Computed values

Within PBEsol, GaP (gallium monophosphide) is found to have a V/N of 20.1 Å3/atom. Experimentally, it has a volume of 20.24 Å³/atom (diffraction).